Computed values

With r2SCAN, we obtain for Pd6CuZn (P4/mmm) a volume per atom of 14 Å³ per atom. Calculations on YRhBi$_2$ (I4/mmm) with r²SCAN+rVV10 yield a volume magnetization μ$_{0M}$ of 0.058 T and a spin polarization at E$_F$ of 11 %. Calculations on YMg$_2$ZnSn$_2$ (Pmc2$_1$) with r2SCAN yield a N(E$_F$) with SOC of 0.37 per eV per atom. With r²SCAN+rVV10, we obtain for Y$_2$CuInTe$_4$ (Cmcm) an average Bader volume of Y of 16.4 Å3, an average Bader volume of Cu of 16.0 Å3, an average Bader volume of In of 28.1 Å3 and an average Bader volume of Te of 40.9 Å3. With r2SCAN, we obtain for Fe$_3$Pd$_{13}$ (Amm2) a D$_{calc}$ of 11.06 g/cm³, an energy above the convex hull of competing phases of 17 meV atom⁻¹, an energy of cohesion of 4.33 eV atom⁻¹ and an electronic density of states at the Fermi level N(E$_F$) of 0.61 per eV per atom. With r2SCAN, we obtain for Y$_3$Mg$_3$IrCuAl (P$\bar{6}$) a shear modulus G of 29.8 GPa, an elastic modulus of 77.7 GPa, a Poisson's ratio σ of 0.30, a D$_{calc}$ of 5.21 g/cm³, a bulk modulus of elasticity of 65.4 GPa and a universal anisotropic index of 1.1. Calculations on CoRh4Zn2Ge (P4/mmm) with r²SCAN + spin-orbit coupling yield a Co orbital moment for magnetization along the c axis of 0.085 μB and a local orbital moment on Co for spin quantisation along the a axis of 0.094 μB. Calculations on Ba$_4$ScU$_3$O$_{12}$ (C2/m) with r²SCAN+U yield an average Bader volume of Ba of 23.8 Å3, an average Bader volume of Sc of 8.9 Å3, an average Bader volume of U of 15.9 Å3 and an average Bader volume of O of 14.8 Å3. With r²SCAN+rVV10, we obtain for tetragonal NbTe$_4$ (100)/rhombohedral Sr$_2$NBr (0001) a shortest nearest-neighbour distance across the interface of 3.40 angstrom and a dipole-induced potential shift at the interface of 0.23 eV. With mBEEF, we obtain for Ti$_3$Te$_2$Se (R32) a calculated electronic band gap of 0.0 eV. With HSE06 + spin-orbit coupling, we obtain for n-type carriers in CdAl$_4$Sb$_4$S (R3m) a max. power factor/τ (T = 600 K) of 13 ×10¹⁰ W/(m K² s) and a max. power factor/τ (T = 900 K) of 30 ×10¹⁰ W/(m K² s). Calculations on Bi$_2$Te$_3$ (R$\bar{3}$c) with r²SCAN+rVV10 yield an E$_{form}$ of -0.2 eV atom⁻¹. In the lab, Bi2Te3 (R-3m) shows a formation enthalpy of -79.1 kJ/mol (at 298 K, by electromotive force measurements). Calculations on Mg$_{11}$Cu$_4$In$_9$ (Cmmm) with r2SCAN yield a Fermi-level density of states of 0.34 per eV per atom. Calculations on SrRh$_2$As$_2$ (P2$_1$/c) with PBEsol yield a Drude plasma energy of 2.4 eV, a ⟨v_F²⟩^(1/2) of 0.37 ×10⁶ m/s, a DOS at E$_F$ summed over both spin channels of 0.31 per eV per atom, an electron–phonon coupling constant λ of 0.31, an electron-phonon coupling parameter for transport of 0.33 and a phonon energy at which the cumulative transport electron-phonon coupling reaches half its total of 13 meV. With MS0, we obtain for neutral $\mathrm{Te_{Cr}}$ in SnCr$_2$Te$_4$ (I4$_1$/amd) (calculated in a cell of 28 atoms) a total magnetization of the cell of 22 μB and a max. atomic spin moment m$_s$ of 3.355 μB. Calculations on MgHg2S3 (Cc) with HSE06 yield an E − E(Imm2 ordering) of 0.073 meV atom⁻¹. With r2SCAN, we obtain for L12 YAl$_3$ (Pm$\bar{3}$m) a volume per atom of 19 Å³ per atom. Calculations on Pd$_{14}$CuGe (Amm2) with r2SCAN yield an orbital-resolved DOS at E$_F$ for Pd 4d (eV⁻¹ per Pd atom) of 1.20, an orbital-resolved DOS at E$_F$ for Cu 3d (eV⁻¹ per Cu atom) of 0.22, an orbital-resolved DOS at E$_F$ for Ge 4s (eV⁻¹ per Ge atom) of 0.11 and an orbital-resolved DOS at E$_F$ for Ge 4p (eV⁻¹ per Ge atom) of 0.24. With r²SCAN+D4, we obtain for BiSb$_3$Te$_6$ (R3m) a D$_{calc}$ of 6.60 g/cm³ and an energy above the convex hull of competing phases of 2 meV atom⁻¹. With r2SCAN, we obtain for the (110) TlBO$_2$ surface (P4$_1$) (remark: perhaps lowered by a distortion) a surface formation energy of 0.3 J/m². Calculations on Mg$_5$Au$_4$Zn$_4$ (I4/m) with r2SCAN yield an average Bader volume of Mg of 6.8 Å3, an average Bader volume of Au of 34.6 Å3 and an average Bader volume of Zn of 14.9 Å3. Calculations on Ba$_3$LaRh$_2$O$_9$ (P$\bar{3}$m1) with r2SCAN yield a magnetic moment per atom of 0.2 μ_B/atom. Calculations on ScRuAs (P$\bar{6}$2m) with r²SCAN+DMFT at 600 K with a fixed double counting yield a magnetic-ion share of the DMFT DOS at the gap edge where that share is smaller (0 if gapless or if a wide band sets the gap) of 0.00 %. Calculations on Y$_6$Ge$_3$TeS$_2$ (C2/m) with r²SCAN+rVV10 yield a N(E$_F$) with SOC of 0.15 per eV per atom.